Benchmark for fluorite-type SrCl2 (Fm-3m)

Heat capacity at 300 K: calculated: DFT (PBEsol) 74.7 J/(K mol SrCl2); PET-OMAD-S (machine-learned potential) 74.88 J/(K mol SrCl2); DFT-LDA 73.8 J/(K mol SrCl2); DFT (r2SCAN) 74.52 J/(K mol SrCl2) | experiment: 75.6 J/(mol K) (heat capacity, 298.15 K, evaluated compilation); 79.19 J/(mol K) (heat capacity, 298 K); 79.53 J/(mol K) (heat capacity, 286 to 371 K); 76 J/(mol K) (heat capacity, 298 K)
Thermal expansion at 300 K: calculated: DFT (PBEsol) 22.87 10⁻⁶/K; PET-OMAD-S (machine-learned potential) 23.57 10⁻⁶/K; DFT (r2SCAN) 21.98 10⁻⁶/K; DFT-LDA 19.57 10⁻⁶/K | experiment: 20.8 10⁻⁶/K (273 K, constant term of fitted polynomial, slightly extrapolated to 0 °C, X-ray diffraction); 21 10⁻⁶/K (298 K); 29 10⁻⁶/K (approximate, from initial measurements); 24.2 10⁻⁶/K (300 K, smoothed values, cast specimen, fused quartz push-rod dilatometry)
Entropy at 300 K: calculated: PET-OMAD-S (machine-learned potential) 115.2 J/(K mol SrCl2); DFT-LDA 109.3 J/(K mol SrCl2); DFT (PBEsol) 114.1 J/(K mol SrCl2); DFT (r2SCAN) 113.6 J/(K mol SrCl2) | experiment: 27.45 cal/(mol K) (standard entropy, CaF2 type, 298 K); 28 cal/(mol K) (standard entropy, 298 K); 115 J/(mol K) (standard entropy, 298.15 K, evaluated compilation)